[HSE06] LiH2F3 in Pnma: calculated least direct gap = 10.64 eV, calculated band gap with spin-orbit coupling = 10.63 eV
[HSE06] barium squarate in I4/mcm: calculated least direct gap = 4.26 eV
[r2SCAN+U+rVV10] Li2Mn2Cl7 in C2/m: calculated least direct gap = 0.61 eV
[r2SCAN] YO in Pmmn: calculated least direct gap = 0.76 eV
[r2SCAN+U+rVV10] Na3Tl3MnI8 in R-3m: calculated least direct gap = 3.22 eV, calculated band gap with spin-orbit coupling = 2.61 eV
[HSE06] barium aluminum tantalate in P-3m1: calculated least direct gap = 5.00 eV, calculated band gap with spin-orbit coupling = 4.98 eV, density = 7.35 g/cm³, energy above competing phases = 20 meV/atom
[HSE06] CaGa2O4 in Pna21: calculated least direct gap = 4.86 eV, calculated band gap with spin-orbit coupling = 4.85 eV, density = 4.39 g/cm³, energy above competing phases = 1 meV/atom
[HSE06] CaAl2Si2-type BaCd2As2: calculated least direct gap = 0.98 eV; vs experiment: band gap = 0.4 eV (CaAl2Si2-type trigonal, ceramic, four-probe electrical resistivity versus temperature)
[HSE06] palladium metaarsenate in P-31m: calculated least direct gap = 3.53 eV
[r2SCAN+rVV10] AuSiNS in Pccn: calculated least direct gap = 2.02 eV
[r2SCAN+U] Rb2NpPuO6 in Fm-3m: calculated least direct gap = 1.73 eV, calculated band gap with spin-orbit coupling = 1.50 eV
[r2SCAN] CsNaPuO3 in P21/m: calculated least direct gap = 1.04 eV, calculated band gap with spin-orbit coupling = 0.82 eV
[r2SCAN] Mg2CdPuO6 in R3: calculated least direct gap = 0.84 eV
[HSE06] C14H14CdO8 in P-1: calculated least direct gap = 3.92 eV, calculated band gap with spin-orbit coupling = 3.88 eV
[r2SCAN+rVV10] vanadium pentoxide in Pnma: calculated least direct gap = 2.46 eV; vs experiment: V2O5 (Pmmn): smallest direct gap = 2.3 eV (powder, diffuse reflectance)
[HSE06] Ta2CoIrGe2 in Pm: calculated least direct gap = 1.70 eV, calculated band gap with spin-orbit coupling = 1.44 eV, calculated least direct gap with spin-orbit coupling = 1.58 eV
[HSE06] YMoN3 in P21/m: calculated least direct gap = 2.31 eV, calculated band gap with spin-orbit coupling = 2.23 eV
[HSE06] AlSb2S4Br in C2/m: calculated least direct gap = 2.05 eV, calculated band gap with spin-orbit coupling = 1.90 eV, calculated least direct gap with spin-orbit coupling = 2.00 eV
[HSE06] LaY3Rh3PtSbTe3 in Amm2: calculated least direct gap = 0.83 eV
[HSE06] MgAm2VO6 in C2/m: calculated least direct gap = 2.48 eV
[HSE06] CdAu2SnO4 in P2/m: calculated least direct gap = 1.19 eV
[HSE06] SmYNCl3 in C2/m (remark: 4f levels left out): calculated least direct gap = 3.84 eV
[r2SCAN] La3AuSnS7 in P63: calculated least direct gap = 2.26 eV, calculated band gap with spin-orbit coupling = 2.19 eV
[HSE06] boron selenide in Cc: calculated least direct gap = 2.31 eV, calculated band gap with spin-orbit coupling = 1.93 eV